DFT results

Task: estimate the LDA result for the point defect P_Se (site 4 of 6) in Sn4ZrS4Se6 in P3m1 (1 in every 18 substituted) (remark: doubtful: the moment doesn't fit the electron count, so bands are partly filled on this k-mesh).
Answer: total spin magnetic moment of the cell 0.760 μB and maximum local spin moment 0.097 μB

Q: What does r2SCAN with HSE06 band edges give for the point defect V_O in beta-CaB4O7 (at (0, 0.78, 0.6), Wyckoff 2a)?
A: The (2+/0) defect level above the top of the valence band is 3.96 eV, the (2+/0) defect level below the bottom of the conduction band is 4.62 eV, the (0/1-) defect level above the top of the valence band is 5.85 eV, the (0/1-) defect level below the bottom of the conduction band is 2.74 eV, the (1-/2-) defect level above the top of the valence band is 6.26 eV and the (1-/2-) defect level below the bottom of the conduction band is 2.33 eV.

Task: estimate the r2SCAN+rVV10 result for a-Ge46As17Te24Se13 (at.%) (remark: a learned potential made the glass).
Answer: vibrational specific heat (harmonic, T = 500 K) 0.282 J/(g K) and vibrational specific heat (harmonic, T = 600 K) 0.283 J/(g K)

Task: estimate the r2SCAN result for Ga5ZnCo2 in P42/m.
Answer: electric field gradient V_zz at Co 0.82 ×10²¹ V/m², EFG asymmetry parameter η at the Co site 0.84, modulus of the cobalt nuclear quadrupole coupling e²Qq/h 8.35 MHz, highest nuclear quadrupole resonance frequency of cobalt 1.66 MHz, electric field gradient V_zz at Zn -12.0 ×10²¹ V/m² and EFG asymmetry parameter η at the Zn site 0.07

Task: estimate the r2SCAN result for InAuAgBa in R3m.
Answer: ρ × λ (worst axis) 58.2 ×10⁻¹⁶ Ω m²

Q: What does r2SCAN give for WN in P63mc?
A: The ρ_calc is 16.21 g/cm^3, the E_hull (compound itself excluded from the hull) is 216 meV per atom, the E_coh is 6.64 eV per atom and the DOS at the Fermi level is 0.39 per eV per atom.
Measurements on WN (phase not stated) find a density of 15940 kg/m³.

Task: estimate the PBEsol result for V5TaN10 in Cm (remark: doubtful: the cell and its end members may not have kept one structure).
Answer: alloy formation enthalpy from the Cmcm parent compounds Ta3N5 and V3N5 28.69 meV per atom

Task: estimate the r2SCAN result for InCuDy in P-62m.
Answer: imaginary part of the interband dielectric function at 0.5 eV 26, imaginary part of the interband dielectric function at 0.75 eV 44, imaginary part of the interband dielectric function at 1 eV 35, imaginary part of the interband dielectric function at 1.25 eV 30, imaginary part of the interband dielectric function at 1.5 eV 29 and imaginary part of the interband dielectric function at 2 eV 16

Task: estimate the r2SCAN+rVV10 result for Na2H2P2O6·6H2O in C2/c.
Answer: atomic volume 8.9 Å³ per atom
As measured, it has a volume of 9.38 Å³/atom (diffraction).

Q: What does HSE06 give for Cd3MgTe4 in Pmm2 (+1.2% shear, axes [001] and [010])?
A: The softest optical mode frequency at q = 0 (negative if unstable) is 35.21 cm-1.

Task: estimate the r2SCAN result for the Hf2Ga/InAlAs2 (001) interface.
Answer: specific interface energy γ_i 0.12 J m⁻²

Q: What does r2SCAN+rVV10 give for an amorphous solid of 0.2% H, 33.2% N, 66.6% Si by atoms, at 2.9 g/cm³ (remark: a learned potential made the glass)?
A: The pressure (p) is 6.3 GPa.

Q: What does r2SCAN give for La3IrPt2 in C2/m?
A: The intensity reflection coefficient at 450 nm is 39 %, the intensity reflection coefficient at 550 nm is 35 %, the intensity reflection coefficient at 633 nm is 35 % and the intensity reflection coefficient at 650 nm is 37 %.

Q: What does r2SCAN+rVV10 give for trigonal dititanium oxide (0001)/cubic zirconia (110) (remark: this method failed a lab check: work of separation)?
A: The ideal work of separation (W_sep) is 2.75 J m⁻².

Q: What does r2SCAN+rVV10 give for tetragonal lanthanum fluorosulfide (001)/trigonal tellurium (10-10)?
A: The ideal work of separation (W_sep) is 0.318 J m⁻², the shortest film–substrate distance is 3.11 Å and the interface dipole is 0.231 eV.

Task: estimate the r2SCAN result for AuIr3La6 in P21/m.
Answer: density of states at the Fermi level 0.61 per eV per atom